Computed values

- CuTiTe2 (P2_1/m, no. 11): r²SCAN+SOC μ_orb of Ti (spins ∥ b) -0.014 μ_B
- InAlPAs (Pmm2, no. 25): DFT (r2SCAN) mean atomic volume 24 A^3/atom
- CaTiS3 (Pnma): DFT (r2SCAN) magnitude of the Ti quadrupole coupling constant 6.53 MHz, highest-frequency Ti NQR line 1.38 MHz
- Y2ZnSe (R-3m, no. 166): DFT (r2SCAN) average Bader charge of Y 1.64 e, average Bader charge of Zn -1.73 e, average Bader charge of Se -1.55 e
- ordered Hf0.25Ti0.75O2 (P2/c, no. 13): hybrid DFT (HSE06) calculated bandgap energy 4.5 eV
- MoCr4Ru (F-43m, no. 216): DFT (r2SCAN) imaginary part of the dielectric constant due to interband transitions at 3 eV 25, imaginary part of the dielectric constant due to interband transitions at 5 eV 12
- TiNbSe4 (P2/m, no. 10): r²SCAN+rVV10 abs. cross section per particle volume (small sphere in water, 400–700 nm) 17 μm²/μm³, abs. cross section per particle volume (small sphere in water, 700–1350 nm) 7.2 μm²/μm³
- Cu2NiSnO4 (P2/m, no. 10), calculated at 600 K: r²SCAN+U percentage ratio of third-order to harmonic forces under classical thermal sampling 24, 100 × τ_4ph⁻¹/τ_total⁻¹ for heat-carrying modes 24, tunnelling contribution as a percentage of thermal conductivity 3
- RbLaTe2O8 (C2/c, no. 15): DFT (r2SCAN) calculated bandgap energy 2.9 eV
- ordered V3Al0.5Ga0.5 (Pm-3, no. 200), using the V6AlSn cell parameters: WC near-Fermi-level density of states (DOS, window half-width ≈ 0.2 eV) 1.659 states/eV per atom, spin polarisation of the electronic states near the Fermi level -11.02 %, maximum spin magnetic moment on a single atom 0.442 μ_B
- BiRh3O6 (Cmmm, no. 65): DFT (r2SCAN) Bi 6s contribution to N(E_F) in states per eV per Bi atom 0.21, Bi 6p contribution to N(E_F) in states per eV per Bi atom 0.050, Rh 4d contribution to N(E_F) in states per eV per Rh atom 0.71, O 2p contribution to N(E_F) in states per eV per O atom 0.26
- NiAl(110)/Pt2Si(100): r²SCAN+rVV10 (remark: this method failed its lab check) interface separation energy 3.39 J/m², W_adh (upper limit 2 × metal surface energy) 3.39 J/m², Young–Dupré contact angle 46 degrees
- K2Pd2Sb (R-3m), neutral Pd vacancy, Pd-rich: DFT (r2SCAN) defect formation enthalpy ΔH_f 0.3 eV
- YAgSe2 (P2/m, no. 10): hybrid DFT (HSE06) (remark: doubtful) directionally averaged hole effective mass (harmonic mean) 0.655 m_e
- CsSmO2 (P6_3/mmc, no. 194): DFT (r2SCAN) Cs-projected mean phonon frequency 83 cm^-1, Sm-projected mean phonon frequency 133 cm^-1, O-projected mean phonon frequency 323 cm^-1
- RbMgVBr6 (C2, no. 5): hybrid DFT (HSE06) calculated bandgap energy 2.6 eV
- CuCr3(PO4)4 (Pm, no. 6): r²SCAN+U spin splitting between the valence band edges 0.54 eV, CBM offset between the two spin channels 1.46 eV
- CsCl-type nickel monoaluminide, Mn in dilute solid solution: DFT (r2SCAN) (remark: it replaces Al; with a chemical potential of -1.14 eV for the replaced atom) heat of solution with respect to the pure elemental solute -0.32 eV
- CrTa2O5N (C2/m, no. 12): hybrid DFT (HSE06) max abs(m) in Cr atomic spheres 2.48 μ_B
- cryolite-type sodium hexafluoroferrate: r²SCAN+U mean atomic volume 12 A^3/atom [experiment: Na3FeF6 (P21): volume = 12.60 Å³/atom (diffraction)]
- GaGeO2 (R3m, no. 160): r²SCAN with the coupling to phonons r2SCAN electronic specific heat coefficient γ, including any spin-orbit correction 1.65 mJ/(mol K²)
- LaPtAg (Pnma, no. 62): DFT (r2SCAN) L* (CIELAB colour) 70, CIE 1976 a* coordinate 6, CIELAB b* -1, C* value in CIELAB color space 6
- Mg2CdZn2Te5 (I-4m2, no. 119), substitutional In on the Cd site (InCd), in the growth regime where the defect forms most readily: r²SCAN+rVV10 with HSE06 band edges formation energy in the +1 charge state with the Fermi level at the valence band maximum -0.97 eV, formation energy in the -1 charge state with the Fermi level at the valence band maximum 3.00 eV
- Y2IrAuAl4 (Amm2, no. 38): DFT (r2SCAN) L* (CIELAB colour) 78, CIE 1976 a* coordinate 1, CIELAB b* 6, C* value in CIELAB color space 6
- ZrGe(001)/BeO(10-10): r²SCAN+rVV10 with HSE06 band edges (remark: this method failed a lab check: a barrier's change between two metals on one substrate) E_c − E_F at the interface 4.35 eV, E_F − E_v at the interface 5.24 eV
- amorphous Zr2Al2O7, P on Al's site: hybrid DFT (HSE06) (remark: this method missed its lab check; a learned potential made the glass; only 3 of 6 sites gave a value) standard deviation of the vertical +1 → +2 trap level above the valence band edge, taken over sites 0.70 eV, standard deviation of the vertical +1 → 0 trap level above the valence band edge, taken over sites 0.48 eV
- CuGaTeS (I2_12_12_1, no. 24), calculated at 600 K: DFT (r2SCAN) single-grain lattice thermal conductivity κ_l (a axis, 100 nm grain) 1.7 W/m·K, intragranular κ_lat along the b axis (grain size 100 nm) 1.7 W/m·K, κ_L ∥ c (within one 100 nm grain) 1.4 W/m·K
- Ba2Pt3 (Cmce, no. 64): DFT (r2SCAN) net magnetic moment μ 0.0 Bohr magnetons per atom
- AgBiSe2 (R-3m): r²SCAN+rVV10 conduction-band effective mass parallel to the ab plane 0.21 m_e, effective electron mass in the c direction 0.42 m_e
- Nb8Ti (I4/mmm, no. 139): DFT-PBEsol mean atomic volume 17 A^3/atom
- Ag3RuF6 (P2_1/c, no. 14): DFT (r2SCAN) Ag 4d orbital occupancy per atom 9.9, occupied Ag 4d band centre relative to the VBM -2.35 eV, Ru 4d orbital occupancy per atom 6.1, occupied Ru 4d band centre relative to the VBM -2.28 eV, F 2p orbital occupancy per atom 5.6, occupied F 2p band centre relative to the VBM -5.66 eV
- Ba2ZnAs2 (Ibam, no. 72), calculated at 300 K: r²SCAN+rVV10 single-grain lattice thermal conductivity κ_l (a axis, 100 nm grain) 1.2 W/m·K, intragranular κ_lat along the b axis (grain size 100 nm) 0.91 W/m·K, κ_L ∥ c (within one 100 nm grain) 1.6 W/m·K